Calculated properties

Crystal; Symmetry; Case; Functional; Remark; Result; lab value
(001) Cs4RuO4 surface; I4/m, tetragonal; film 8.8 angstroms in thickness; HSE06; not the ground state; largest on-site spin moment 1.200 Bohr magnetons; -
CeTeCl; -; thin film exposing the (001) face, ca. 8 Å thick, outermost tellurium exchanged for selenium; HSE06; -; largest on-site spin moment 0.993 Bohr magnetons; -
La2FeZnO6; R-3, rhombohedral; pressure: 20 GPa; HSE06; -; largest on-site spin moment 1.811 Bohr magnetons; -
(110) Pd5Ni surface; P4/mmm, tetragonal; film 3.8 angstroms in thickness; LDA; -; largest on-site spin moment 0.916 Bohr magnetons; -
orthorhombic gadolinium scandium oxide; -; -3% [001] uniaxial strain, lateral dimensions fixed; HSE06; -; "largest on-site spin moment 6.921 Bohr magnetons; strain energy per atom 10.84 meV atom⁻¹; uniaxial stress (tension positive) -9.318 GPa"; -
VPt2Al4; R-3m; +1% uniaxial strain along [1-100]; PBEsol; "not the ground state; doubtful: the result may have an error that comes from the set-up or the analysis"; largest on-site spin moment 1.990 Bohr magnetons; -
Na2UF6; P321; -; HISS; -; largest on-site spin moment 1.700 Bohr magnetons; -
monoclinic nickel(II) tungstate; -; ↑↑↓↓; LDA; -; "largest on-site spin moment 1.433 Bohr magnetons; ΔE with respect to the FM-start solution -17.61 meV per Ni atom"; NiWO4 (P2/c): ordered moment 2.25 μB (for Ni, by neutron diffraction, on a single crystal)